DFT results

tantalum niobium carbide (TaNbC2) [No. 187], at 20 GPa; PBE; density of states within about 0.2 eV of the Fermi level: 0.417 states/eV per atom; mean Fermi velocity: 6.240 10⁵ m/s
calcium copper selenide (CaCuSe2) [No. 123]; LDA (remark: doubtful); density of states within about 0.2 eV of the Fermi level: 0.371 states/eV per atom
tungsten tantalum carbide (WTaC) [No. 160]; PBE; density of states within about 0.2 eV of the Fermi level: 0.518 states/eV per atom; mean Fermi velocity: 5.013 10⁵ m/s
Cu [No. 225]; PBEsol; density of states within about 0.2 eV of the Fermi level: 0.297 states/eV per atom; mean Fermi velocity: 10.96 10⁵ m/s; shear modulus (Hill average): 58.67 GPa; Young's modulus (Hill average): 157.4 GPa; elastic constant C11: 204.9 GPa; elastic constant C12: 145.1 GPa [observed: shear modulus = 44 GPa (approximate value), Young's modulus = 129.8 GPa (fcc), C11 = 168.4 GPa (single crystal, 300 K), C12 = 121.4 GPa (cubic, single crystal, 298 K)]
NbMo [Pm-3m]; PBEsol; density of states within about 0.2 eV of the Fermi level: 0.576 states/eV per atom; mean Fermi velocity: 8.615 10⁵ m/s; shear modulus (Hill average): 87.13 GPa; Young's modulus (Hill average): 232.4 GPa; Drude plasma energy (mean over directions): 8.505 eV; resistivity times mean free path, ρλ (mean over directions): 6.227 10⁻¹⁶ Ω m²
InGaNAs [No. 160]; LAK; density of states within about 0.2 eV of the Fermi level: 0.206 states/eV per atom
CsCl-type TiRu, at 6 GPa; PBEsol; density of states within about 0.2 eV of the Fermi level: 0.267 states/eV per atom; mean Fermi velocity: 6.880 10⁵ m/s; shear modulus (Hill average): 126.3 GPa; Young's modulus (Hill average): 326.0 GPa; elastic constant C11: 488.4 GPa; elastic constant C12: 145.9 GPa
CsCl-type ZrRu, +3% biaxial strain in the (001) plane; PBE; density of states within about 0.2 eV of the Fermi level: 0.343 states/eV per atom; Drude plasma energy (mean over directions): 4.427 eV; Drude plasma energy (in the basal plane): 4.376 eV; Drude plasma energy (along c): 4.526 eV; resistivity times mean free path, ρλ (mean over directions): 17.61 10⁻¹⁶ Ω m²; resistivity times mean free path, ρλ (in the basal plane): 17.43 10⁻¹⁶ Ω m²
magnesium silver antimonide (MgAgSb) [No. 216]; LDA; density of states within about 0.2 eV of the Fermi level: 0.159 states/eV per atom; mean Fermi velocity: 7.302 10⁵ m/s
Ga [No. 64]; revPBE; density of states within about 0.2 eV of the Fermi level: 0.204 states/eV per atom
hcp Zn; PBE+SOC; density of states within about 0.2 eV of the Fermi level: 0.178 states/eV per atom; mean Fermi velocity: 14.57 10⁵ m/s
CsCl-type CoAl, +1% uniaxial strain along [001]; r2SCAN; density of states within about 0.2 eV of the Fermi level: 0.353 states/eV per atom; Drude plasma energy (mean over directions): 3.792 eV; Drude plasma energy (in the basal plane): 3.752 eV; Drude plasma energy (along c): 3.871 eV; resistivity times mean free path, ρλ (mean over directions): 19.56 10⁻¹⁶ Ω m²; resistivity times mean free path, ρλ (in the basal plane): 20.48 10⁻¹⁶ Ω m²
fluorite-type AuGa2; PBEsol; density of states within about 0.2 eV of the Fermi level: 0.304 states/eV per atom; mean Fermi velocity: 11.28 10⁵ m/s; Drude plasma energy (mean over directions): 7.622 eV; resistivity times mean free path, ρλ (mean over directions): 10.25 10⁻¹⁶ Ω m²
yttrium carbide (Y2C) [No. 166], +3% biaxial strain in the (0001) plane; LDA; density of states within about 0.2 eV of the Fermi level: 1.042 states/eV per atom; mean Fermi velocity: 2.012 10⁵ m/s; energy relative to the unstrained cell: 23.62 meV/atom; mean in-plane stress, positive in tension: 5.329 GPa
face-centered cubic Ag, at 3 GPa; r2SCAN; density of states within about 0.2 eV of the Fermi level: 0.254 states/eV per atom; mean Fermi velocity: 14.79 10⁵ m/s
Ti-W-Rh compound TiWRh2 [No. 123], (110) surface, 5.9 Å film; r2SCAN; density of states within about 0.2 eV of the Fermi level: 0.901 states/eV per atom